Simulation summary

r2SCAN run on La2CuInS5 [Cmc21, no. 36] finished: vib. free energy (50 K) = 32 meV/atom, vib. free energy (100 K) = 28 meV/atom, vib. free energy (200 K) = 9 meV/atom, vib. free energy (298 K) = -20 meV/atom, vib. free energy (600 K) = -153 meV/atom, vib. free energy (1000 K) = -388 meV/atom
rVV10 run on CrGa2O4 [P-3m1, no. 164] finished: frequency of the lowest Γ-point optical mode (negative values denote imaginary frequencies) = 68.85 cm-1
r2SCAN run on HfMnAl [Imma, no. 74] finished: volume per atom = 17 Å3/atom
r²SCAN shifted to the HSE06 gap + spin-orbit coupling run on Pb3SI3Br [P21/m, no. 11] finished: RI (long-wavelength limit) = 2.69, ε_inf = 7.21, index of refraction n for 589 nm light = 3.05, long-wavelength refractive-index anisotropy = 0.126, Δn(589 nm) = 0.199, photon energy hν at the 1 per micron onset of direct absorption = 2.36 eV
r2SCAN run on Sc2O3 [R-3c] finished: band-gap shift per unit pressure = 15.3 meV/GPa, computed derivative of the band gap with respect to ln V = -2.86 eV, computed rate of change of the minimum vertical gap with the natural logarithm of volume = -3.34 eV, bulk modulus under hydrostatic loading = 187 GPa; vs measured: Sc2O3 (Ia-3): bulk modulus 189 GPa (powder, equation of state)
r²SCAN+rVV10 run on Eu4OBr6 [P63mc, no. 186] finished: electron band mass = 0.33 m0
r²SCAN, for the best-conducting or the mean polarisation run on δ-NiIn (remark: above a zero of ε1 at 1.66 eV that is too damped to count) finished: lowest plasmon energy ħω_p (highest-conductivity or averaged polarization) = 12.26 eV
HSE06 run on CuHgPuO5 [C2/c, no. 15] finished: computed direct band gap = 2.40 eV